Computed values

r2SCAN+rVV10 gives ReNCl4 (I4) a C<sub>v</sub>(50 K) of 42.6 J/(mol K), a C<sub>v</sub>(100 K) of 78.0 J/(mol K), a C<sub>v</sub>(200 K) of 114.6 J/(mol K), a C<sub>v</sub>(298 K) of 128.4 J/(mol K), a C<sub>v</sub>(600 K) of 142.2 J/(mol K) and a C<sub>v</sub>(1000 K) of 147.0 J/(mol K).
r2SCAN meta-GGA gives the Sr-Pt compound Sr<sub>2</sub>Pt<sub>3</sub> (Immm) a distance to the convex hull of 20 meV/atom, a cohesive energy E<sub>c</sub> of 5.05 eV per atom, a density of states at the Fermi energy of 0.32 per eV per atom, a γ<sub>bare</sub> of 3.80 mJ/(mol K²), a crystal density of 10.95 g/cc and a DFT+SOC formation energy of -0.888 eV per atom.
r2SCAN meta-GGA predicts that AcMgSnH (actinium magnesium tin hydride) (P4/nmm) has a distance to the convex hull of 0.0 meV/atom, a cohesive energy E<sub>c</sub> of 3.42 eV per atom, a density of states at the Fermi energy of 0.03 per eV per atom, a γ<sub>bare</sub> of 0.28 mJ/(mol K²), a crystal density of 6.69 g/cc and a DFT+SOC formation energy of -0.712 eV per atom.
r2SCAN meta-GGA predicts that LaRhPN (P4/nmm) has a distance to the convex hull of 0.0 meV/atom, a cohesive energy E<sub>c</sub> of 5.77 eV per atom, a density of states at the Fermi energy of 0.42 per eV per atom, a γ<sub>bare</sub> of 4.00 mJ/(mol K²) and a crystal density of 7.53 g/cc.
r2SCAN meta-GGA gives the Ti-Nb compound TiNb<sub>10</sub> (C2/m) a distance to the convex hull of 12 meV/atom, a cohesive energy E<sub>c</sub> of 6.26 eV per atom, a density of states at the Fermi energy of 1.44 per eV per atom, a γ<sub>bare</sub> of 37.4 mJ/(mol K²) and a crystal density of 8.22 g/cc.
PET-OMAD-S (machine-learned potential) predicts that B1 scandium nitride (ScN) has an orientation-averaged linear thermal expansion coefficient α<sub>L</sub>(300 K) of 7.877 ×10⁻⁶ K⁻¹, a Grüneisen parameter at 300 K of 1.643, a C<sub>p</sub>(300 K) of 37.84 J/(mol K) and a S at 298.15 K of 29.70 J/(mol K). Experiment gives it a linear thermal expansion coefficient of 8.4 10⁻⁶/K (face-centred cubic, 293 to 1343 K), a heat capacity of 37 J/(mol K) and a standard entropy of 7.1 cal/(mol K) (298 K).
PBEsol+DMFT predicts that WCr4Al (F-43m) has an electronic heat capacity coefficient of 10.116 mJ/(mol K²).
PET-MAD, harmonic, on a structure that the potential relaxed and DFT didn't predicts that Cu<sub>4</sub>(SO<sub>4</sub>)Te (P4/n) has a MLIP ratio of the top to the bottom of the first phonon gap (1 if gapless) of 1.06, a zero-point energy from a machine-learned potential of 61.2 meV/atom and a S<sub>vib</sub> (298 K, MLIP) of 290 J/(mol K).
r2SCAN meta-GGA gives YCu6O8Br (Fm-3m) a distance to the convex hull of 0.0 meV/atom, a cohesive energy E<sub>c</sub> of 4.48 eV per atom, a density of states at the Fermi energy of 0.11 per eV per atom, a γ<sub>bare</sub> of 4.3 mJ/(mol K²) and a crystal density of 5.79 g/cc.
PET-MAD, harmonic, at constant volume, on a structure that the potential relaxed and DFT didn't gives La<sub>2</sub>Pd<sub>2</sub>S<sub>5</sub> (lanthanum palladium sulfide) (P4<sub>2</sub>/m) a harmonic vibrational heat capacity at T = 298 K using a machine-learning force field (MLFF) of 206.1 J/(mol K).
r2SCAN meta-GGA predicts that SrRu<sub>2</sub>As<sub>2</sub> (strontium ruthenium arsenide) (I4/mmm) has an electron-phonon coupling parameter λ<sub>ep</sub> of 0.34, a relative contribution of the three lowest phonon branches to λ of 57 %, a superconducting transition temperature of 0.00 K, a T<sub>c</sub> (anisotropic) of 0.13 K, an electronic specific heat coefficient γ including electron-phonon enhancement of 5.1 mJ/(K² mol of formula units) and a N(E<sub>F</sub>) for both spins of 0.32 per eV per atom. In experiments on SrRu2As2 (I4/mmm), the Sommerfeld coefficient is 4.1 mJ/(mol K²) (below 8 K, from the heat capacity, on a polycrystal).
r2SCAN meta-GGA gives Ta3AsSe3 (P63/m) a distance to the convex hull of 0.0 meV/atom, a cohesive energy E<sub>c</sub> of 5.71 eV per atom, a density of states at the Fermi energy of 0.35 per eV per atom, a γ<sub>bare</sub> of 5.74 mJ/(mol K²), a crystal density of 9.47 g/cc and a DFT+SOC formation energy of -0.811 eV per atom.
r2SCAN+rVV10 gives BaAgTeF (P4/nmm) a C<sub>v</sub>(50 K) of 48.4 J/(mol K), a C<sub>v</sub>(100 K) of 76.4 J/(mol K), a C<sub>v</sub>(200 K) of 92.4 J/(mol K), a C<sub>v</sub>(298 K) of 96.4 J/(mol K), a C<sub>v</sub>(600 K) of 98.8 J/(mol K) and a C<sub>v</sub>(1000 K) of 99.6 J/(mol K).
r2SCAN meta-GGA predicts that the Sc-Ta-Ru compound ScTa<sub>5</sub>Ru<sub>6</sub> (Cmmm) has a distance to the convex hull of 62 meV/atom, a cohesive energy E<sub>c</sub> of 7.25 eV per atom, a density of states at the Fermi energy of 0.81 per eV per atom, a γ<sub>bare</sub> of 22.8 mJ/(mol K²), a crystal density of 13.64 g/cc and a DFT+SOC formation energy of -0.460 eV per atom.
r2SCAN+rVV10 gives CaSb<sub>2</sub>F<sub>12</sub> (P-1) a phonon entropy S<sub>ph</sub>(50 K) of 57 J/(mol K), a phonon entropy S<sub>ph</sub>(100 K) of 138 J/(mol K), a phonon entropy S<sub>ph</sub>(200 K) of 282 J/(mol K), a phonon entropy S<sub>ph</sub>(298 K) of 393 J/(mol K), a phonon entropy S<sub>ph</sub>(600 K) of 624 J/(mol K) and a phonon entropy S<sub>ph</sub>(1000 K) of 808 J/(mol K).
a learned potential, harmonic, on a structure that the potential relaxed and DFT didn't gives Fe2TiSi (Fm-3m) a MLIP ratio of the top to the bottom of the first phonon gap (1 if gapless) of 1, a zero-point energy from a machine-learned potential of 53.6 meV/atom and a S<sub>vib</sub> (298 K, MLIP) of 78.4 J/(mol K).